Simulation summary

In3Al2P2As3 (#160), -0.5% biaxial strain in the (0001) plane by HSE06 → lattice parameter a 4.115 Å, lattice constant c 50.97 Å, calculated density 4.567 g/cm³, average nearest-neighbor distance 2.495 Å, shortest In nearest-neighbour distance 2.535 Å, maximum distance from In to its first-shell neighbors 2.628 Å
BaZnO2 (Pna21) by r2SCAN → lattice parameter a 6.340 Å, b-axis length 7.341 Å, lattice constant c 5.862 Å, calculated density 5.714 g/cm³, average nearest-neighbor distance 2.109 Å, smallest interatomic separation 1.966 Å
In2Ti2O7 (C2/m), -3% biaxial strain in the (001) plane by HSE06 → lattice parameter a 6.272 Å, b-axis length 8.800 Å, lattice constant c 5.352 Å, calculated density 4.982 g/cm³, average nearest-neighbor distance 1.866 Å, shortest O nearest-neighbour distance 1.771 Å
BaZnOS (Cmcm) by MS2 → lattice parameter a 3.942 Å, b-axis length 12.880 Å, lattice constant c 6.093 Å; vs lab value: a = 3.962, b = 12.854, c = 6.117 Å (240 K, diffraction, on the paper's own axes)
Sr2LaTaO6 (C2/m), -1% biaxial strain in the (001) plane by HSE06 → lattice parameter a 10.10 Å, b-axis length 5.917 Å, lattice constant c 6.017 Å, calculated density 6.546 g/cm³, average nearest-neighbor distance 2.139 Å, shortest La nearest-neighbour distance 2.362 Å
ScPd6Sb (#123) by r2SCAN → lattice parameter a 5.627 Å, lattice constant c 4.019 Å
inverse Heusler Ti2FeGa (F-43m), -1.2% uniaxial strain along [111] by r2SCAN → lattice parameter a 6.033 Å, calculated density 6.696 g/cm³, average nearest-neighbor distance 2.568 Å, shortest Fe nearest-neighbour distance 2.542 Å, maximum distance from Fe to its first-shell neighbors 2.636 Å, mean lateral strain ε_lat 0.476 %
CoPSe (P21/c), Si substituting for P, 1 in 8 by r2SCAN → lattice parameter a 5.797 Å, b-axis length 5.590 Å, lattice constant c 5.742 Å, average distance from the dopant site to its 4 nearest neighbors 2.302 Å, relative variation of the volume per atom 0.138 %
ordered InP0.75As0.25 (#156) by HSE06 → lattice parameter a 4.202 Å, lattice constant c 13.79 Å, calculated density 4.938 g/cm³, average nearest-neighbor distance 2.569 Å, shortest P nearest-neighbour distance 2.560 Å, maximum distance from P to its first-shell neighbors 2.566 Å
Ti6In2O (#164) by r2SCAN → lattice parameter a 5.916 Å, lattice constant c 4.787 Å, calculated density 6.098 g/cm³, average nearest-neighbor distance 2.294 Å, smallest interatomic separation 2.112 Å
Ti7WC6N2 (#6), point defect Hf_Ti (site 1 of 7), 1 in 14 by r2SCAN → lattice parameter a 5.298 Å, b-axis length 3.059 Å, lattice constant c 10.15 Å, average distance from the dopant site to its 6 nearest neighbors 2.224 Å, relative variation of the volume per atom 1.565 %
chalcopyrite ZnSiAs2 (I-42d), -1.2% biaxial strain in the (110) plane by HSE06 → lattice parameter a 5.610 Å, lattice constant c 10.79 Å, calculated density 4.759 g/cm³, average nearest-neighbor distance 2.369 Å, shortest Zn nearest-neighbour distance 2.442 Å, maximum distance from Zn to its first-shell neighbors 2.458 Å; vs lab value: unstrained ZnSiAs2 (chalcopyrite, I-42d): a = 5.59 Å, density = 4.7 g/cm³
MgPb4SSe4 (#87) by HSE06 → lattice parameter a 9.453 Å, lattice constant c 6.091 Å, calculated density 7.329 g/cm³, average nearest-neighbor distance 2.820 Å, shortest S nearest-neighbour distance 2.901 Å, maximum distance from S to its first-shell neighbors 3.045 Å
MgYPd, (001) thin film, about 13 Å thick (on the ordered crystal's own axes) by PBEsol → lattice parameter a 4.169 Å, b-axis length 7.079 Å, average nearest-neighbor distance 2.755 Å, separation of the outermost nuclei along the surface normal 11.26 Å
Ti4Ni4Ge3Si (Pm), Fe substituting for Ni (site 1 of 4), 1 in 8 by r2SCAN → lattice parameter a 6.211 Å, b-axis length 3.705 Å, lattice constant c 7.086 Å, average distance from the dopant site to its 12 nearest neighbors 2.663 Å, relative variation of the volume per atom 0.476 %
Rh5CuAl4 (P4/mmm) by r2SCAN → lattice parameter a 2.971 Å, lattice constant c 14.84 Å
D03 Fe3Ge by PBEsol → lattice parameter a 5.636 Å, calculated density 8.913 g/cm³, average nearest-neighbor distance 2.440 Å, Fe–neighbour distance averaged over the 8 closest atoms 2.440 Å; vs lab value: Fe3Ge (Fm-3m): a = 5.77 Å (nanostructure, HAADF-STEM)
Sc2InAlN4 (C2/m), -2.4% uniaxial strain along [100] by r2SCAN → lattice parameter a 10.06 Å, b-axis length 3.168 Å, lattice constant c 5.525 Å, calculated density 5.512 g/cm³, average nearest-neighbor distance 2.160 Å, shortest Sc nearest-neighbour distance 2.168 Å
Ti2TaAl3 (Cmmm) by r2SCAN → lattice parameter a 3.987 Å, b-axis length 11.93 Å, lattice constant c 4.077 Å
Ga3AlP3As (#6), point defect Hg_Al, 1 in 4 by r2SCAN → lattice parameter a 6.445 Å, b-axis length 3.877 Å, lattice constant c 6.775 Å, average distance from the dopant site to its 4 nearest neighbors 2.529 Å, relative variation of the volume per atom 1.151 %
WMo2C3 (Cm) by r2SCAN → lattice parameter a 7.572 Å, b-axis length 2.911 Å, lattice constant c 5.781 Å, calculated density 10.99 g/cm³, average nearest-neighbor distance 2.191 Å, lattice parameter β (conventional cell) 102.5 deg
TiSiC2 (#160) by PBEsol → lattice parameter a 3.170 Å, lattice constant c 15.99 Å, calculated density 3.580 g/cm³, average nearest-neighbor distance 1.928 Å, shortest Si nearest-neighbour distance 1.901 Å, maximum distance from Si to its first-shell neighbors 1.919 Å
Pt3S2Se2Te2 (#156), point defect As_Se (site 1 of 2), 1 in 8 by r2SCAN+D3(BJ) → lattice parameter a 3.789 Å, lattice constant c 15.21 Å, average distance from the dopant site to its 3 nearest neighbors 2.521 Å, relative variation of the volume per atom -1.215 %
Si2CGe (#42), -0.8% uniaxial strain along [001] by r2SCAN → lattice parameter a 3.498 Å, b-axis length 8.869 Å, lattice constant c 8.400 Å, calculated density 3.589 g/cm³, average nearest-neighbor distance 1.955 Å, shortest Si nearest-neighbour distance 1.923 Å
Mg3In2Ga (#65) by r2SCAN → lattice parameter a 4.486 Å, b-axis length 13.39 Å, lattice constant c 8.514 Å, calculated density 4.835 g/cm³, average nearest-neighbor distance 3.015 Å, smallest interatomic separation 2.943 Å
SnPbSeTe (#129), +0.75% biaxial strain in the (001) plane by rev-vdW-DF2 → lattice parameter a 4.459 Å, lattice constant c 12.55 Å, calculated density 7.084 g/cm³, average nearest-neighbor distance 3.047 Å, shortest Pb nearest-neighbour distance 3.125 Å, maximum distance from Pb to its first-shell neighbors 3.203 Å
CaScSn6 (#123), point defect Hf_Ca, 1 in 4 by PBEsol → lattice parameter a 4.622 Å, lattice constant c 9.131 Å, average distance from the dopant site to its 12 nearest neighbors 3.233 Å, relative variation of the volume per atom -1.010 %
InGa2As3 (P1), Pb substituting for In, 1 in 6 by r2SCAN → lattice parameter a 5.846 Å, b-axis length 7.134 Å, lattice constant c 8.266 Å, average distance from the dopant site to its 4 nearest neighbors 2.756 Å, relative variation of the volume per atom 1.594 %
Ba3RhC3N3 (P63/m), +1.6% uniaxial strain along [11-20] by r2SCAN → lattice parameter a 9.248 Å, lattice constant c 5.805 Å, calculated density 4.527 g/cm³, average nearest-neighbor distance 1.762 Å, shortest Ba nearest-neighbour distance 2.762 Å, maximum distance from Ba to its first-shell neighbors 3.613 Å; vs lab value: unstrained Ba3RhC3N3 (P63/m): a = 9.233, c = 5.816 Å (293 K, synchrotron powder diffraction)
V2NiAl2B2 (Cmmm), -2% biaxial strain in the (001) plane by r2SCAN → lattice parameter a 2.899 Å, b-axis length 16.32 Å, lattice constant c 3.061 Å, calculated density 5.414 g/cm³, average nearest-neighbor distance 2.133 Å, shortest V nearest-neighbour distance 2.214 Å
Ge7C (#160), under -1.6% of biaxial strain in the (111) plane by PBEsol → lattice parameter a 7.532 Å, lattice constant c 9.451 Å
CdO (#160) by r2SCAN → lattice parameter a 3.633 Å, lattice constant c 26.00 Å, calculated density 6.457 g/cm³, average nearest-neighbor distance 2.203 Å; vs lab value: CdO (halite structure, Fm-3m): density = 8.24 g/cm³ (calculated from X-ray cell)